First-principles data

Compound	Space group	System	Theory	Remark	Result	measured
FeCo4	No. 87	(110) facet, 4.4 Å thick film	r2SCAN meta-GGA	-	work function 4.12 eV	-
P42/mnm Ti2N(110) on P-3m1 La2O3(01-11)	-	-	r²SCAN+rVV10 with HSE06 band edges	this method failed a lab check: a barrier's change between two metals on one substrate	E_c − E_F at the interface 0.832 eV; E_F − E_v at the interface 4.44 eV	-
Pnma YAlO3(001) on R3m GeTe(11-20)	-	-	r²SCAN+rVV10	-	ideal work of separation 0.563 J m-2; shortest interatomic distance across the interface 1.98 Å; interfacial dipole -0.928 eV	-
CoIrPt2Cu2	C2/m	-	DFT (PBEsol)	-	density of states within about 0.2 eV of the Fermi energy 1.063 states/eV per atom; spin polarization around the Fermi energy -46.35 %; largest local spin magnetic moment μ_spin 1.844 Bohr magnetons	-
MnIrGe	P-62m	-	r2SCAN meta-GGA	-	mean Bader charge on manganese atoms 0.92 e; mean Bader charge on iridium atoms -1.16 e; mean Bader charge on germanium atoms 0.24 e	-
SrNiGe3	No. 107	-	HSE06 hybrid DFT	-	lowest optical phonon frequency at Γ (imaginary shown as negative) 108.7 1/cm	-
Y2RhIr3Ga4	No. 115	193Ir Mössbauer spectrum	r2SCAN meta-GGA	-	⟨δ⟩ relative to Ir metal 0.76 mm/s	-
Ti3NbC2As2	No. 156	-	r2SCAN meta-GGA	-	ΔE_f -0.96 eV atom⁻¹	-
CrNi3Ir	No. 11	-	r2SCAN meta-GGA	-	volume 11.8 Å³/atom	-
strontium orthogermanate	No. 14	N replacing O, Wyckoff position 4e at (0.28, 0.52, 0.06)	HSE06 hybrid DFT	-	(1−/0) level relative to the valence band maximum 3.03 eV; (1−/0) level's depth below the conduction band minimum 2.49 eV	-
Ga6Al7	No. 12	-	r2SCAN meta-GGA	-	unscreened free-carrier plasma energy ħω_p 8.94 eV; minimum Drude plasma frequency over polarization directions 8.31 eV; lowest plasmon frequency 14.45 eV; plasmonic quality factor −ε_1/ε_2 at 633 nm 2.2; percentage of solar radiation absorbed by an opaque slab 10 %; visible transmittance T_vis at a film thickness of 10 nm 8 %	-
zinc tetraphosphide	No. 92	-	r2SCAN meta-GGA	has imaginary modes	maximum imaginary frequency in the phonon spectrum (given as negative) -26 1/cm; ω_max 480 1/cm	-
Na3LiBe2F8	No. 14	-	HSE06 hybrid DFT	-	theoretical bandgap 9.58 eV	-
MoW3	Immm	+2% biaxial strain in the (010) plane, other dimensions held	r2SCAN meta-GGA	-	average nearest-neighbour interatomic distance 2.759 Å; distance from molybdenum to the closest atom in its first coordination shell 2.759 Å; longest Mo–neighbour distance in the first coordination sphere 2.796 Å	-
CsRbGeI4	No. 107	-	HSE06 hybrid DFT	-	theoretical minimum direct band gap 1.31 eV; theoretical band gap in the presence of spin-orbit coupling 1.17 eV; theoretical minimum direct band gap with spin-orbit coupling 1.17 eV	-
NaNbO2	No. 160	-	DFT (PBEsol)	-	volume 10.9 Å³/atom	NaNbO2 (P63/mmc): volume 11.01 Å³/atom (diffraction)
apatite-type Ca5(PO4)3Br	-	-	r²SCAN shifted to the HSE06 gap	-	direct absorption onset at α = 1 μm⁻¹ 6.46 eV; theoretical excess of the optical onset over the energy gap 0.21 eV; direct absorption onset at α = 10 μm⁻¹ 7.49 eV; linear absorption coefficient (direct transitions, 589 nm) 0.00 per μm; photovoltaic efficiency limit of a 0.5 μm film from direct optical transitions 0.0 %	-
MoSSe on Mo0.25W0.75Te2	-	-	r²SCAN+rVV10	-	E_b 17.5 meV/Å^2; d_int 3.73 Å; interfacial dipole 0.0570 eV	-
HgZn3S4	P-43m	-	r²SCAN + SOC	-	thermopower S (undoped, T = 900 K) -610 μV/K	-
Ima2 Ca2Al2O5(010) on Fm-3m BaTe(100)	-	-	r²SCAN+rVV10 with HSE06 band edges	-	barrier height for holes going from the film to the substrate -1.96 eV; barrier height for electrons going from the substrate to the film 1.28 eV	-
MgCdSi2As4	No. 82	Cd antisite on the Mg site, in the growth regime where the defect forms most readily	r²SCAN with HSE06 band edges	-	E_f(q = +2, E_F = E_VBM) 0.90 eV; E_f(q = +1, E_F = E_VBM) 0.34 eV; E_f(q = 0, E_F = E_VBM) 0.03 eV	-
Cs4SiTe4	No. 218	-	r²SCAN+rVV10	-	Cs root mean square displacement (1D RMSD) at 0 K 0.053 Å; Si root mean square displacement (1D RMSD) at 0 K 0.053 Å; Te root mean square displacement (1D RMSD) at 0 K 0.049 Å	-
CsBeAs	No. 194	-	WC	-	compression modulus 39 GPa	-
ZrRh2Au	No. 123	-	DFT (PBEsol)	-	density of states within about 0.2 eV of the Fermi energy 0.807 states/eV per atom; ⟨v_F⟩ 3.204 10⁵ m/s; Voigt–Reuss–Hill shear modulus 104.3 GPa; polycrystalline Young's modulus (Hill) 270.4 GPa; c11 320.5 GPa; c12 162.4 GPa	-
TlMo6Se8	R-3	-	r2SCAN meta-GGA	-	compression modulus 45 GPa	-
Ti5Zn2Ga	No. 139	-	r2SCAN meta-GGA	-	main component V_zz of the EFG tensor at Zn -4.47 ×10²¹ V/m²; asymmetry parameter of the electric field gradient at Zn 0.00; Zn NQCC (absolute value) 13.2 MHz; highest-frequency Zn NQR line 3.96 MHz; main component V_zz of the EFG tensor at Ga 1.11 ×10²¹ V/m²; asymmetry parameter of the electric field gradient at Ga 0.00	-
rubidium hexafluoromanganate(IV)	No. 186	-	r²SCAN+U	without LO-TO splitting	highest phonon wavenumber at q = 0 (without LO–TO splitting) 665 1/cm	Rb2MnF6 (Fm-3m): highest zone-centre phonon 630 cm⁻¹ (powder, infrared absorption in Nujol mull)
CoNi2Ir	No. 10	-	r2SCAN meta-GGA	-	total DOS at the Fermi energy calculated with SOC 0.96 per eV per atom; cohesive energy per atom with spin-orbit coupling (SOC) 5.02 eV atom⁻¹	-
TlCdZrF7	No. 63	neutral Tl antisite on the Zr site, 40-atom host supercell	DD-RSH-CAM	-	theoretical max. energy gap near E_F 4.518 eV; theoretical electronic gap between occupied and empty levels 1.714 eV; total spin moment per cell 1 Bohr magnetons; largest local spin magnetic moment μ_spin 0.271 Bohr magnetons	-
Hg0.886Cd0.114Te	F-43m	random alloy	HSE06 hybrid DFT	-	theoretical band gap in the presence of spin-orbit coupling 0.00 eV; theoretical bowing parameter b of the energy gap 0.04 eV	-
HfSe3	P21/m	-3% biaxial strain in the (001) plane, other dimensions held	r2SCAN meta-GGA	-	density of states within about 0.2 eV of the Fermi energy 0.090 states/eV per atom	-
C16H18Cl2N4	P-1	-	r²SCAN+rVV10 shifted to the HSE06 gap	-	static refractive index n(0) 1.74; high-frequency dielectric constant ε_∞ 3.02; n(589 nm) 1.77; static electronic birefringence 0.321; birefringence at a wavelength of 589 nm 0.354; constringence 31	-